We ran HSE06 with spin–orbit coupling on BaAsF (space group Cmcm, orthorhombic) and found that its undoped conductivity over relaxation time (a, 300 K) is 120 ×10¹⁸ per Ω m s, its undoped conductivity over relaxation time (a, 600 K) is 120 ×10¹⁸ per Ω m s, its undoped conductivity over relaxation time (a, 900 K) is 120 ×10¹⁸ per Ω m s, its undoped conductivity over relaxation time (b, 300 K) is 0.42 ×10¹⁸ per Ω m s, its undoped conductivity over relaxation time (b, 600 K) is 0.42 ×10¹⁸ per Ω m s and its undoped conductivity over relaxation time (b, 900 K) is 0.41 ×10¹⁸ per Ω m s.

When WC-type ZrS (+1% biaxial strain in the (10-10) plane) is calculated with PET-OMAD-S (machine-learned potential), the energy relative to the unstrained cell is 2.975 meV/atom and the mean in-plane stress, positive in tension is 2.780 GPa.

When C16H14CaO8 (space group C2/c, monoclinic) is calculated with r2SCAN+rVV10, the bulk modulus is 16 GPa.

We ran r2SCAN+rVV10 on BaLaAgSeS2 (space group Cmcm, orthorhombic) and found that its hole mass (along a) is 0.62 m_e, its hole mass (along c) is 1.2 m_e and its hole mass (along b) is 2.0 m_e.

We ran HSE on a defect pair of nitrogen-site oxygen and boron-site carbon (O(N)–C(B)) in BN (space group F-43m, cubic) (remark: C_B–O_N(-3) has rearranged away from the named sites; some electrons of C_B–O_N(-3) may be the host's own) and found that its binding energy (positive if they attract) (C_B(-1) + O_N(-1) + e⁻ → C_B–O_N(-3)) is 2.16 eV.

We ran r²SCAN on Ga2B2AsP3 (space group Pm, monoclinic) (on the lattice of Al2B2AsP3) and found that its theoretical smallest direct gap is 0.782 eV.

We ran HSE on Ce2Os2Si2C (space group C2/m, monoclinic) and found that its sizes of the largest moments within atomic spheres (Ce) is 0.94 μB.

When Gd5Y3O12 (space group I212121) (at 300 K) is calculated with r²SCAN, the cubic forces at classical thermal displacements percent of harmonic is 14, the four phonon percent of heat carrying phonons scattering is 2 and the tunnelling percent of conductivity is 6.

We ran r²SCAN on the Hf-Zn-Ga compound HfZnGa6 (space group P4/mmm, tetragonal) and found that its unscreened plasma energy of free electrons is 5.85 eV, its least unscreened plasma energy over polarisations is 5.52 eV, its lowest plasmon is 14.45 eV, its plasmonic quality −ε1/ε2 at 633 nm is 0.65, its sunlight absorbed by an opaque piece is 24 % and its daylight through a 10 nm film is 9 %.

When GaAlAsBi (space group P3m1) is calculated with GGA-PBEsol, the theoretical band gap is 0.00 eV.

We ran r²SCAN on SrOF (space group C2/m) (remark: doubtful) and found that its hole mass (harmonic mean over directions) is 9.092 m_e.

We ran r²SCAN on the Ca-Pt-Zn compound Ca2Pt2Zn (space group C2/c, monoclinic) and found that its width of hyperbolic range is 0.00 eV and its mean interband ε2 from 800 to 2500 nm is 32.

We ran r²SCAN on Mn3Be (space group I4/mmm) and found that its shear modulus is 64 GPa and its Young's modulus is 150 GPa.

We ran r2SCAN+rVV10 on PaPuSe4 (protactinium plutonium selenide) (space group P4/mmm, tetragonal) and found that its mean Bader charge (Pa) is 2.18 e, its mean Bader charge (Pu) is 1.74 e and its mean Bader charge (Se) is -0.98 e.

When the V-Ga-Al compound V6Ga2Al (space group P-1, triclinic) is calculated with r²SCAN, the elastic constant (C24) is 1.4 GPa, the elastic constant (C25) is 22.4 GPa, the elastic constant (C26) is -10.6 GPa, the elastic constant (C34) is -10.4 GPa, the elastic constant (C35) is -20.8 GPa and the elastic constant (C36) is 12.9 GPa.

When Ti2Ni2SnSb (space group R3m) is calculated with r²SCAN, the nearest neighbours (Ni–Sb) is 2.54 Å, the nearest neighbours (Ti–Ni) is 2.54 Å and the nearest neighbours (Ni–Sn) is 2.56 Å.

When RbCuNb3Cl9 (space group P-1) is calculated with HSE, the theoretical least direct gap is 1.61 eV and the theoretical band gap with spin-orbit coupling is 1.52 eV.

We ran MACE-MPA-0 (machine-learned potential) on SrTa2Si2C (space group P4/mmm, tetragonal) and found that its bulk modulus is 127 GPa.

We ran r2SCAN+U on Cu3ZrO5 (copper zirconium oxide) (space group P-1, triclinic) and found that its largest atomic moment is 0.65 μB, its magnetisation is 0.00 T and its lead of parallel spins over the best other order is -30 meV per magnetic atom.

We ran r²SCAN on SrMgGe (strontium magnesium germanide) (space group P-62m, hexagonal) and found that its interband ε2 (0.5 eV) is 2.2, its interband ε2 (0.75 eV) is 1.9, its interband ε2 (1 eV) is 2.3, its interband ε2 (1.25 eV) is 4.3, its interband ε2 (1.5 eV) is 15 and its interband ε2 (2 eV) is 33.

When spinel ZnCr2S4 (space group Fd-3m) is calculated with PBE+U, the spin moment of Cr is 2.91 μB.

When Co3Cu5 (space group P4mm) is calculated with PBEsol+SOC, the net magnetic moment is 0.60 μB per atom.

We ran r2SCAN+rVV10 with HSE06 band edges on a film of R3m InSe(0001) on P4/nmm LaOF(101) and found that its valence offset (film less substrate) is 0.87 eV and its conduction offset (film less substrate) is -4.40 eV.

As measured, Mg(OH)2 (P-3m1) has a shear modulus of 35.8 GPa (Brillouin elastic constants), a C11 of 156.7 GPa (brucite, trigonal, single crystal, 300 K, Brillouin scattering), a C12 of 44.4 GPa (brucite (CdI2-type, trigonal), single crystal, 300 K, Brillouin spectroscopy) and a C13 of 12 GPa (brucite, trigonal, single crystal, 300 K, Brillouin scattering). We ran GGA-PBE on brucite (Mg(OH)2) and found that its isotropic shear modulus is 31.2 GPa, its isotropic Young's modulus is 73.8 GPa, its isotropic Poisson's ratio is 0.184, its elastic constant C11 is 148 GPa, its elastic constant C12 is 42.3 GPa and its elastic constant C13 is 7.0 GPa.